{"formula": "Ba₃ZnMn₂O₆", "sg": "C2, no. 5", "xc": "DFT-HSE06", "theoretical direct gap Eg^dir [eV]": 2.83}
{"formula": "CdS", "sg": "P63/mmc", "xc": "DFT-PBEsol", "theoretical smallest direct gap [eV]": 0.630, "measured": "CdS (wurtzite, P63mc): band gap = 2.41 eV (300 K)"}
{"formula": "CuScS₂", "sg": "P3m1, no. 156", "case": "temperature: 300", "xc": "r2SCAN+rVV10", "four-phonon contribution to the total scattering rate of heat-carrying phonons at room temperature (BTE, r2SCAN) [%]": 11, "thermal-conductivity-weighted median phonon mean free path at room temperature from r2SCAN BTE calculations [nm]": 65.6}
{"formula": "Te₄O₁₁F₂", "sg": "C2/c, no. 15", "xc": "DFT-r2SCAN", "ρ [g/cc]": 6.08, "energy above the convex hull of competing phases [meV per atom]": 15, "E_coh per atom [eV/atom]": 3.56}
{"formula": "Sr₂MnFeO₅", "sg": "I4mm, no. 107", "xc": "DFT-r2SCAN", "net magnetic moment μ [μ_B/atom]": 0.00}
{"formula": "Ra₂BaPoO₆", "sg": "Fm3̄m, no. 225", "xc": "DFT-r2SCAN", "ρ [g/cc]": 7.92, "energy above the convex hull of competing phases [meV per atom]": 4, "E_coh per atom [eV/atom]": 4.61}
{"formula": "rock salt CsBr", "sg": "Fm3̄m, no. 225", "xc": "DFT-PBE", "cell volume per atom [Å3/atom]": 50.5}
{"formula": "MnCo₃", "sg": "Pmmm, no. 47", "xc": "DFT (LDA)", "remark": "doubtful: it includes the strain energy of another functional's geometry", "E_f [eV/atom]": 0.03}
{"formula": "Li₉NS₃", "sg": "Pm3̄m, no. 221", "xc": "DFT-r2SCAN", "ρ [g/cc]": 1.74, "energy above the convex hull of competing phases [meV per atom]": 6, "E_coh per atom [eV/atom]": 3.32}
{"formula": "Sr₂BeP₂", "sg": "P2₁/c, no. 14", "xc": "r2SCAN+rVV10", "ρ [g/cc]": 3.59, "E_coh per atom [eV/atom]": 4.04}
{"formula": "NiAgCu₂", "sg": "I4/mmm, no. 139", "xc": "EAM (force field)", "elastic tensor component C44 [GPa]": 44.69, "VRH Poisson's ratio": 0.414, "polycrystalline longitudinal elastic wave velocity vl [km/s]": 3.924, "transverse sound velocity vt of the polycrystalline aggregate [km/s]": 1.502, "Debye characteristic temperature from elastic data [K]": 213.9}
{"formula": "K3CrF6", "sg": "R-3", "xc": "r2SCAN+U", "theoretical direct gap Eg^dir [eV]": 4.28}
{"formula": "Ir₂RhPt", "sg": "P4mm, no. 99", "xc": "DFT-PBEsol", "direction-averaged resistivity scaling figure of merit (ρ0λ) [10⁻¹⁶ Ω m²]": 4.823, "resistivity–mean free path product in the basal plane [10⁻¹⁶ Ω m²]": 4.226, "ρλ figure of merit for c-axis transport [10⁻¹⁶ Ω m²]": 6.722, "VRH Poisson's ratio": 0.272, "polycrystalline longitudinal elastic wave velocity vl [km/s]": 5.352, "transverse sound velocity vt of the polycrystalline aggregate [km/s]": 2.994}
{"formula": "NaCuO₂", "sg": "C2/m, no. 12", "xc": "r2SCAN+rVV10", "shear modulus [GPa]": 39.9, "elastic modulus (E) [GPa]": 102}
{"formula": "Y₂Pt₂BiSb", "sg": "R3m, no. 160", "case": "silicon incorporated on the antimony sublattice, substituted fraction x = 1/4", "xc": "DFT-PBE", "substitution energy [eV]": 0.92}
{"formula": "tetragonal YC₂", "xc": "r2SCAN+rVV10", "net magnetic moment μ [μ_B/atom]": 0.00}
{"formula": "PbZrO₃", "sg": "Pnma, no. 62", "xc": "r2SCAN+rVV10", "cell volume per atom [Å3/atom]": 14.0, "measured": "PbZrO3 (Pbam): volume = 14.27 Å³/atom (100 K, diffraction)"}
{"formula": "TaCo₂", "sg": "Fd3̄m, no. 227", "case": "spin polarization neglected", "xc": "DFT-r2SCAN", "theoretical band gap [eV]": 0.00}
{"formula": "La₄Ti₂VO₁₂", "sg": "P1̄, no. 2", "xc": "PBE+U", "highest spin moment of any atom [μ_B]": 0.980}
{"formula": "Mn(HF₂)₂", "sg": "I4/mcm, no. 140", "xc": "r2SCAN+U+rVV10", "net magnetic moment μ [μ_B/atom]": 0.00}
{"formula": "purple plague (AuAl₂)", "sg": "Fm3̄m, no. 225", "xc": "DFT-r2SCAN", "electron-phonon coupling constant λ": 0.345, "electronic mean free path at room temperature [nm]": 18.62}
{"formula": "CaAg₃", "sg": "Pm3̄m, no. 221", "xc": "DFT-PBEsol", "ρ [g/cc]": 7.654, "mean nearest-neighbour distance [Å]": 3.033, "unit-cell edge length a [Å]": 4.289, "average distance between Ca and its 12 nearest neighbours [Å]": 3.033, "average distance between Ag and its 12 nearest neighbours [Å]": 3.033}
{"formula": "HgV2O6", "sg": "C2/m", "xc": "DFT-r2SCAN", "ω_max(Γ) without LO-TO splitting [1/cm]": 978, "scattering efficiency S of the strongest band at Raman shifts from 120 to 400 cm⁻¹ [10⁻⁹ per cm and steradian]": 929.8, "combined scattering efficiency of all Raman peaks from 120 to 400 cm⁻¹ (longitudinal optical phonons omitted) [10⁻⁹ per cm and steradian]": 2262.5, "area of the strongest Raman peak at 120–400 cm⁻¹ normalized to the total area above 50 cm⁻¹ (LO phonons omitted) [%]": 17}
{"formula": "TlZrSe₂", "sg": "P6₃/mmc, no. 194", "case": "spin polarization neglected", "xc": "DFT-r2SCAN", "ρ [g/cc]": 7.42, "E_coh per atom [eV/atom]": 4.34, "N(EF) [per eV per atom]": 0.87}
{"formula": "LiAl(CN₂)₂", "sg": "Pnnm, no. 58", "xc": "DFT-r2SCAN", "E_f [eV/atom]": -0.64}
{"formula": "Pd", "sg": "Fm-3m", "xc": "BLYP", "bulk modulus K [GPa]": 134, "measured": "bulk modulus = 180.8 GPa (300 K)"}
{"formula": "CaMn₂Sb₂", "sg": "P3̄m1, no. 164", "case": "transition: Néel", "xc": "r2SCAN linear response", "Weiss constant θ from linear-response Jij [K]": -1260}
{"formula": "LiNbWO₆", "sg": "R3, no. 146", "xc": "DFT-r2SCAN", "cell volume per atom [Å3/atom]": 11.7, "measured": "LiNbWO6 (P-421m): volume = 11.29 Å³/atom (diffraction)"}
{"formula": "TiSiC₂", "sg": "P3m1, no. 156", "case": "ε_[0001] = -2%, uniaxial", "xc": "DFT-PBEsol", "softest optical mode frequency at q = 0 (negative if unstable) [1/cm]": 207.7, "direction-averaged lattice contribution to the thermal conductivity at room temperature [W m-1 K-1]": 86.08, "lattice thermal conductivity perpendicular to the c axis at room temperature [W m-1 K-1]": 98.40, "phonon thermal conductivity along the c-axis at room temperature [W m-1 K-1]": 61.46, "κl,avg (300 K, no isotope scattering) [W m-1 K-1]": 91.74}
{"formula": "Ba₂Sr₂P₂Te", "sg": "R3̄m, no. 166", "xc": "r2SCAN+rVV10", "ρ [g/cc]": 4.14, "energy above the convex hull of competing phases [meV per atom]": 4, "E_coh per atom [eV/atom]": 4.07}
{"formula": "Ru₂FePb", "sg": "Fm3̄m, no. 225", "xc": "DFT-PBEsol", "unit-cell edge length a [Å]": 6.243, "ρ [g/cc]": 12.70, "mean nearest-neighbour distance [Å]": 2.703, "shortest interatomic distance d_min [Å]": 2.703}
{"formula": "RbSb₃O₄Cl₂", "sg": "Amm2, no. 38", "xc": "DFT-HSE06", "theoretical band gap [eV]": 3.01}